{"formula": "Zn₃CoMg₂", "sg": "R3̄m", "xc": "r²SCAN", "density [g/cm³]": 5.55, "energy above competing phases [meV/atom]": -2, "cohesive energy [eV/atom]": 2.22, "states at Fermi level [per eV per atom]": 0.36}
{"formula": "GaBP₂", "sg": "P4̄m2", "xc": "LDA", "formation energy [eV per atom]": -0.2}
{"formula": "PtK₃F₇", "sg": "P4/mbm", "xc": "r²SCAN", "mean Bader charge (K) [e]": 0.91, "mean Bader charge (Pt) [e]": 2.00, "mean Bader charge (F) [e]": -0.67}
{"formula": "V₆SrO₁₁", "sg": "Cc", "xc": "r2SCAN+U", "remark": "without LO-TO splitting", "highest zone-center phonon [cm⁻¹]": 738}
{"formula": "Ti₂TeSe₃", "sg": "Pm", "xc": "r2SCAN+rVV10", "mean Bader charge (Ti) [e]": 1.64, "mean Bader charge (Te) [e]": -0.61, "mean Bader charge (Se) [e]": -0.89}
{"formula": "AuCuCa₄N₂", "sg": "Amm2", "xc": "r²SCAN", "interband ε2 (3 eV)": 6.4, "interband ε2 (5 eV)": 3.3}
{"formula": "Ti2TaGe6", "sg": "C222", "case": "(001) surface, 13.5 Å film", "xc": "r²SCAN", "density of states within about 0.2 eV of the Fermi level [states/eV per atom]": 0.610}
{"formula": "B₇P₂As₃Sb₂", "sg": "R3m", "xc": "CAM-B3LYP", "calculated smallest direct gap [eV]": 4.909}
{"formula": "NaClO₂F₂", "sg": "Cmcm", "xc": "r²SCAN", "elastic constant (C11) [GPa]": 91.4, "elastic constant (C12) [GPa]": 5.0, "elastic constant (C13) [GPa]": 26.8, "elastic constant (C22) [GPa]": 27.9, "elastic constant (C23) [GPa]": 10.9, "elastic constant (C33) [GPa]": 42.3}
{"formula": "Bi₂TeSe₂", "sg": "R3m", "case": "conduction-band electrons", "xc": "HSE06 + SOC", "Seebeck coefficient at 900 K (doping 1e+19 per cm³) [μV/K]": -81, "Seebeck coefficient at 900 K (doping 1e+20 per cm³) [μV/K]": -112}
{"formula": "Ti₁₃Ba₂O₂₂", "sg": "P2₁", "case": "V_{O}⁰ center, site 2a at 0.38 0.16 0.63, O-rich", "xc": "r2SCAN+U", "change of net moment [μB]": 0.0}
{"formula": "CuSrP₂O₇", "sg": "P2₁/c", "xc": "r2SCAN+U", "energy above hull [meV/atom]": 0.0, "density [g/cm³]": 3.95}
{"formula": "IrRhTa", "sg": "P6₃/mmc", "xc": "r²SCAN", "states at the Fermi level per eV per atom of its element (Ta 5d)": 0.44, "states at the Fermi level per eV per atom of its element (Rh 4d)": 0.53, "states at the Fermi level per eV per atom of its element (Ir 5d)": 0.75}
{"formula": "CaLaO2(O2)", "sg": "Cm", "xc": "r²SCAN", "remark": "the magnetic order is undecided", "largest atomic moment [μB]": 0.33, "magnetisation [T]": 0.13, "lead of parallel spins over the best other order [meV per magnetic atom]": 0.0}
{"formula": "Sc2MnB6", "sg": "Pbam", "xc": "r²SCAN", "largest spin moment within a sphere [μB]": 1.62, "best other order less best altermagnet [meV per magnetic atom]": -34}
{"formula": "Au₂KSbS₄", "sg": "I222", "xc": "r2SCAN + SOC", "valence spin splitting [meV]": 35, "valence spin splitting coefficient α [eV Å]": 0.27, "conduction spin splitting [meV]": 12, "conduction spin splitting coefficient α [eV Å]": 0.19}
{"formula": "KTbP₂O₇·2H₂O", "sg": "P2₁/c", "xc": "r²SCAN", "field gradient Vzz (K) [×10²¹ V/m²]": -2.82, "field gradient's asymmetry (K)": 0.27, "quadrupole coupling size (K) [MHz]": 4.12, "highest NQR line (K) [MHz]": 2.08}
{"formula": "(110)-oriented GaMn₂Mo surface", "sg": "Fm3̄m", "case": "8.2 Å film", "xc": "optB86b-vdW", "remark": "doubtful: it includes the strain energy of another functional's geometry", "surface energy [J/m²]": 2.1}
{"formula": "SiTeS", "sg": "P2₁/c", "xc": "DD-r2SCANH with spin-orbit coupling", "calculated band gap [eV]": 2.8}
{"formula": "K2Ni(CO3)2·4H2O", "sg": "P21/c", "xc": "r2SCAN+U+rVV10", "quadrupole coupling size (Ni) [MHz]": 4.61, "highest NQR line (Ni) [MHz]": 2.49, "field gradient Vzz (C) [×10²¹ V/m²]": 2.97, "field gradient's asymmetry (C)": 0.10}
{"formula": "AlInCu₂SeS₃", "sg": "P1", "case": "mobile holes (h⁺)", "xc": "r2SCAN + SOC", "remark": "The undoped crystal's own electrons and holes change the coefficient by 10 μV/K or more up to 10¹⁸ per cm³ at 900 K, and the second set's often at heavier doping and lower temperature too. Those values hang on the gap, and on giving electrons and holes the same relaxation time. r2SCAN usually makes a gap too narrow. HSE06 gives these bands a gap of 1.87 eV", "Seebeck coefficient at 600 K (doping 1e+18 per cm³) [μV/K]": 718, "Seebeck coefficient at 600 K (doping 1e+19 per cm³) [μV/K]": 521, "Seebeck coefficient at 600 K (doping 1e+20 per cm³) [μV/K]": 328, "Seebeck coefficient at 600 K (doping 1e+21 per cm³) [μV/K]": 164}
{"formula": "half-Heusler BiPdTm", "xc": "r²SCAN", "volume [Å³ per atom]": 24}
{"formula": "Ca₃Te₂O₆Br₂", "sg": "C2/m", "xc": "a hybrid's calculation of manganese's light (HSE06 ΔSCF on r2SCAN+U's structure, scaled to measurement)", "energy of Mn²⁺'s emission [eV]": 1.937}
{"formula": "hexagonal La₂O₃", "case": "interstitial titanium diffusion, +4 charge state", "xc": "HSE06", "remark": "The lowest form's or the saddle's largest moves, in the smaller cell and then in HSE06, add up to over 0.8 Å, so HSE06's value is less sure", "migration barrier (within the (0 0 1) plane) [eV]": 0.96}
{"formula": "ReO3-type ScF₃", "case": "Fᵢ center, in the growth that favours it most", "xc": "r2SCAN with HSE06 band edges", "formation energy with Fermi level in mid gap [eV]": -0.10}
{"formula": "Cu₂Y", "sg": "Imma", "xc": "r²SCAN", "electron phonon coupling lambda": 0.50, "three lowest branches share of lambda [%]": 47, "superconducting temperature [K]": 0.74, "superconducting temperature anisotropic [K]": 0.83, "superconducting temperature by McMillan's formula [K]": 0.88, "superconducting temperature by Allen and Dynes formula [K]": 0.90}
{"formula": "Ga₂Ni₂La", "sg": "I4/mmm", "xc": "r²SCAN", "volume [Å³ per atom]": 17}
{"formula": "BaAu2InS4", "sg": "I222", "xc": "r2SCAN+rVV10", "permittivity at 633 nm (ε1)": 5.2, "permittivity at 633 nm (ε2)": 1.9}
{"formula": "Pd₄TiHf₂P₄", "sg": "Pm", "xc": "r²SCAN", "field gradient Vzz (Ti) [×10²¹ V/m²]": -1.96, "field gradient's asymmetry (Ti)": 0.02, "quadrupole coupling size (Ti) [MHz]": 11.7, "highest NQR line (Ti) [MHz]": 2.50}
{"formula": "GaSiP₃", "sg": "Pnma", "xc": "r²SCAN", "bulk modulus [GPa]": 80}
{"formula": "AgPt₃Ca₂Ge₄", "sg": "P4̄m2", "xc": "r²SCAN", "states at the Fermi level [per eV per atom]": 0.39}
{"formula": "InLaBa₃S₆", "sg": "R3̄c", "xc": "r2SCAN+rVV10", "band centre from the valence band top (filled shells, In 5s) [eV]": -5.76, "electrons per atom (filled shells, In 5p)": 1.7, "electrons per atom (filled shells, S 3p)": 5.1, "band centre from the valence band top (filled shells, S 3p) [eV]": -1.27}